Values from experiment

formula, source, volume of the unit cell [Å³]
"BaCd2As2 (P-3m1, 5 atoms per cell)", experimental, 135.4
"NdB2Ru3 (P6/mmm, Z = 1, diffraction)", experimental, 79.95
"NiP3 (NiP3 type, Im-3, Z = 8, XRD)", experimental, 478.6
"Ba3Er2O5Cl2 (I4/mmm, Z = 2, single crystal, 200 K, single-crystal X-ray diffraction)", experimental, 473.9
"Sm2Zr2O7 (Fd-3m, 88 atoms per cell, room-temperature powder XRD)", experimental, 1183
"Kr (fcc, Fm-3m, 4 atoms per cell, solidified gas)", experimental, 196.1
"MgZn2 (β'2, hexagonal, P63/mmc, Z = 4, precipitate in Mg alloy)", experimental, 201.4
"Zn4B6SO12 (I-43m, 46 atoms per cell, 300 K, diffraction)", experimental, 445.7
"NbC (face centered cubic, Fm-3m, Z = 4)", experimental, 89.31
"Sr2IrO4 (I41/acd, 56 atoms per cell)", experimental, 778.6
"SiNi2 (Pnma, Z = 4, diffraction)", experimental, 131.1
"TbMo2Al4 (YbMo2Al4 type, I4/mmm, 14 atoms per cell)", experimental, 243
"CaHI (PbFCl type, P4/nmm, Z = 2)", experimental, 148.2
"Cs (bcc, Im-3m, 2 atoms per cell, equilibrium value at absolute zero)", experimental, 221.4
"Th2Pd (I4/mcm, 12 atoms per cell, diffraction)", experimental, 318.6
"Co3O4 (cubic, Fd-3m, Z = 8)", experimental, 528.2